Calculated properties

Q: What does hybrid DFT (HSE06) give for In1 N2 Ti4 Zn1 in #187 (-3% axial strain in the [1$\bar{1}$00] direction) (remark: without LO-TO splitting)?
A: The highest Γ-point phonon frequency is 641 cm-1.

Task: estimate the r2SCAN+rVV10 result for Se1 Ta2 in #129 (remark: without LO-TO splitting).
Answer: highest Γ-point phonon frequency 217 cm-1

Q: What does DFT-PBEsol give for WCu2 in P6/mmm (on the lattice of TiCu2) (remark: without LO-TO splitting)?
A: The highest Γ-point phonon frequency is 261 cm-1.

Task: estimate the DFT (r2SCAN) result for Ba1 O5 Y2 Zn1 in #140 (remark: without LO-TO splitting).
Answer: highest Γ-point phonon frequency 675 cm-1

Q: What does DFT (r2SCAN) give for Al1 La1 O3 in #140 (remark: has imaginary modes; without LO-TO splitting)?
A: The highest Γ-point phonon frequency is 769 cm-1.

Task: estimate the DFT-PBEsol result for In3BN2As2 in Cm (remark: without LO-TO splitting).
Answer: highest Γ-point phonon frequency 868 cm-1

Task: estimate the DFT (LDA) result for KLaSe2 in P63/mmc (remark: without LO-TO splitting).
Answer: highest Γ-point phonon frequency 193 cm-1

Task: estimate the MACE-MPA-0 (machine-learned potential) result for Y2GeO5 in Cmc21 (remark: without LO-TO splitting).
Answer: highest Γ-point phonon frequency 768 cm-1

Task: estimate the DFT (r2SCAN) result for Cd1 Er1 in #221 (remark: without LO-TO splitting).
Answer: highest Γ-point phonon frequency 113 cm-1

Q: What does DFT (r2SCAN) give for Ag1 Al1 Cr4 S8 in #216 (remark: without LO-TO splitting)?
A: The highest Γ-point phonon frequency is 403 cm-1.

Task: estimate the r2SCAN+D3(BJ) result for YGa4AlAs6 in P3m1 (remark: without LO-TO splitting).
Answer: highest Γ-point phonon frequency 368 cm-1

Task: estimate the DFT (r2SCAN) result for orthorhombic Gd$_2$TiO$_5$ (remark: without LO-TO splitting).
Answer: highest Γ-point phonon frequency 797 cm-1

Q: What does DFT-PBEsol give for C2 Ge1 Hf4 P1 in #187 (remark: without LO-TO splitting)?
A: The highest Γ-point phonon frequency is 566 cm-1.

Task: estimate the DFT (r2SCAN) result for Cd2 Cl1 P3 in #15 (remark: without LO-TO splitting).
Answer: highest Γ-point phonon frequency 469 cm-1

Q: What does DFT-PBEsol give for ordered In$_{0.2}$Ga$_{0.8}$P$_{0.4}$As$_{0.6}$ in #160 (+1.2% isotropic strain within the (0001) plane) (remark: without LO-TO splitting)?
A: The highest Γ-point phonon frequency is 362 cm-1.

Task: estimate the DFT (r2SCAN) result for Ag1 Cu1 P1 S4 in #82 (-4.5% isotropic strain within the (001) plane) (remark: without LO-TO splitting).
Answer: highest Γ-point phonon frequency 526 cm-1

Q: What does DFT (r2SCAN) give for zinc blende CdS in #216 ([110]–[001] shear strain: +4.5%) (remark: without LO-TO splitting)?
A: The highest Γ-point phonon frequency is 230 cm-1.
Measurements on CdS (F-43m) find a highest zone-centre phonon of 246 cm⁻¹ (film, 4.1 nm, 100 K, in situ resonant Raman).

Task: estimate the DFT-PBEsol result for ordered Mg$_{0.5}$Cd$_{0.25}$Zn$_{0.25}$Se in #156 (remark: without LO-TO splitting).
Answer: highest Γ-point phonon frequency 314 cm-1

Q: What does r2SCAN+U give for K3U2ZrO9 in P3m1 (remark: without LO-TO splitting)?
A: The highest Γ-point phonon frequency is 824 cm-1.

Task: estimate the r2SCAN+rVV10 result for Rb2 Te5 in #12 (remark: without LO-TO splitting).
Answer: highest Γ-point phonon frequency 168 cm-1

Q: What does hybrid DFT (HSE06) give for scheelite-type ScVO$_4$ (remark: without LO-TO splitting)?
A: The highest Γ-point phonon frequency is 868 cm-1.
As measured, it has a highest zone-centre phonon of 826.1 cm⁻¹ (powder, Raman).

Q: What does PET-OMat-S+D3(BJ) (machine-learned potential) give for CuInI4 in I-4 (remark: without LO-TO splitting)?
A: The highest Γ-point phonon frequency is 172 cm-1.

Task: estimate the HISS result for Cr1 Ru1 Ta2 in #123 (remark: without LO-TO splitting).
Answer: highest Γ-point phonon frequency 333 cm-1

Q: What does r2SCAN+rVV10 give for Br10 Cu3 Rb4 in #139 (remark: has imaginary modes; without LO-TO splitting)?
A: The highest Γ-point phonon frequency is 174 cm-1.